First-principles data

Compound, Symmetry, experiment, Functional, Remark, Formation energy per atom [eV/atom]
NaTlPb₂Se₄, "P2/m, no. 10", -, r2SCAN+rVV10, -, -0.6
TaHSeS, R3m, -, r2SCAN+rVV10, -, -0.9
Cs2CdPdCl6, I4/mmm, -, r2SCAN+rVV10, -, -1.6
Ti₂Rh₅Ir, "Pbam, no. 55", -, r²SCAN, -, -0.7
NaCrCl4, C2/c, -, r2SCAN+U+rVV10, -, -1.6
C₉H₁₅NO₄, "P1̄, no. 2", -, r2SCAN+rVV10, -, -0.4
LuS₂, "P1̄, no. 2", -, r²SCAN, -, -1.9
monoclinic NiP₂, -, "formation enthalpy -129 kJ/mol (powder, thermochemical tables)", r²SCAN, -, -0.4
Ba₃SnI₂, "C2/m, no. 12", -, r2SCAN+rVV10, -, -1.5
Mg2ZnO3, Cmc21, -, r²SCAN, -, -2.5
La(CN₂)Br, "P2₁/m, no. 11", -, r²SCAN, -, -1.3
Mg₈Pd₂In, "C2/m, no. 12", -, r²SCAN, -, -0.3
K₂LiAs, "R3m, no. 160", -, HSE06, -, -0.5
high-temperature hexagonal BaAl₂O₄, -, BaAl2O4 (P63): formation enthalpy -2326 kJ/mol, r2SCAN+rVV10, doubtful: it includes the strain energy of another functional's geometry, -3.4
Ti2AuSi2, P4/mbm, -, r²SCAN, -, -0.6
BaCu(CO₃)F₂, "P6₃/m, no. 176", -, r²SCAN, -, -2.3
HgIn2S4, Fd-3m, -, r2SCANh, -, -0.7
AgFeF5, C2/c, -, r2SCAN+U, -, -2.0
KGaH2, Pnma, -, r²SCAN, -, -0.3
Y(SeO₄)F, "C2/m, no. 12", -, r²SCAN, -, -2.3
YGa, Cmcm, "formation enthalpy -140 kJ/mol (powder, high-temperature direct synthesis calorimetry)", r2SCAN+D4, -, -0.8
BaBe₂N₂, "I4/mcm, no. 140", -, r²SCAN, -, -1.1
BaAg8In4, I4/mmm, -, r²SCAN, -, -0.1
CoCu₃Pt₄, "P4/mmm, no. 123", -, N12, doubtful: it includes the strain energy of another functional's geometry, -0.1
Pb2CdSnS4, Pmm2, -, HSE06, doubtful: it includes the strain energy of another functional's geometry, -0.5
SrAu₂F₈, "I422, no. 97", -, r²SCAN, -, -2.1
Ba₂Cu₃AuAs₄, "P4̄m2, no. 115", -, r²SCAN, -, -0.6
L12 Pd₃Sn, "Pm3̄m, no. 221", -, r²SCAN, -, -0.5
A15 Nb3Sn, Pm-3n, "NbSn0.3333 (alloy, Pm-3n): formation enthalpy -21.59 kJ/mol (298 K, Knudsen effusion mass spectrometry at high temperature)", r2SCAN0, -, -0.3
ZrWO5, P4/n, -, r2SCAN+U, -, -2.8
Ni6Zn5Sn, Cmmm, -, r²SCAN, -, -0.2
Ti7Nb3Ga3Sb3, P-62m, -, r2SCAN+rVV10, -, -0.5